Y2Pt4Ga5 (No. 69) by DFT-r2SCAN -> elastic constant (C11) 219 GPa, elastic constant (C12) 89.6 GPa, elastic constant (C13) 107 GPa, elastic constant (C22) 186 GPa, elastic constant (C23) 111 GPa, elastic constant (C33) 233 GPa
famatinite Cu3SbS4 (No. 121) by DFT-HSE06 -> net magnetic moment 0.00 μB per atom
Y6MgZn2 (No. 71) by DFT-r2SCAN -> width of hyperbolic range 0.00 eV, mean interband ε2 from 800 to 2500 nm 41
Al2WO6 (No. 162), electrons as charge carriers by r²SCAN+SOC -> highest power factor over relaxation time (300 K) 20 ×10¹⁰ W/(m K² s), highest power factor over relaxation time (600 K) 37 ×10¹⁰ W/(m K² s), highest power factor over relaxation time (900 K) 44 ×10¹⁰ W/(m K² s)
Ba5Al2S8 (No. 64) by r²SCAN+rVV10 -> mean Bader charge (Ba) 1.49 e, mean Bader charge (Al) 2.33 e, mean Bader charge (S) -1.51 e
Pb3SnSeTe3 (P4/mmm), +1% biaxial strain in the (001) plane by DFT-PBEsol (remark: without LO-TO splitting) -> highest zone-center phonon frequency 119 cm⁻¹
Zr2Ni6Zn (No. 164) by DFT-r2SCAN -> quadrupole coupling size (Ni) 12.4 MHz, highest NQR line (Ni) 6.54 MHz, field gradient Vzz (Zn) -4.04 ×10²¹ V/m², field gradient's asymmetry (Zn) 0.00, quadrupole coupling size (Zn) 11.9 MHz, highest NQR line (Zn) 3.58 MHz
Na2Cu2Si4O11 (No. 2) by r²SCAN+U -> Neel temperature 1.8 K, mean field temperature 24 K, Curie Weiss temperature -32 K
beta-Si3N4 (No. 176), -1.6% uniaxial strain along [0001] by DFT-PBEsol -> lowest optical phonon at the zone centre (negative if imaginary) 177.5 cm⁻¹, mean electronic relative permittivity 4.295, long-wavelength refractive index (mean over directions) 2.072, birefringence (extraordinary less ordinary index) 0.007 [measured: unstrained Si3N4 (P63/m): electronic permittivity 4; unstrained Si3N4 (β, P63/m): refractive index 2.05 (at 589 nm, least principal value)]
BaPbCdO2Cl2 (No. 8) by DFT-r2SCAN (remark: doubtful: two programs disagree under PBEsol) -> mean distance from the Ba site to its 3 nearest neighbours 2.591 Å
hcp Ru (No. 194) by GW (G₀W₀@PBEsol) -> density of states within about 0.2 eV of the Fermi level 0.756 states/eV per atom, mean Fermi velocity 6.762 10⁵ m/s
AcSbOSe2 (No. 129), nanosheet, 2 layers by DFT (LDA) -> cleavage energy 0.45 J/m²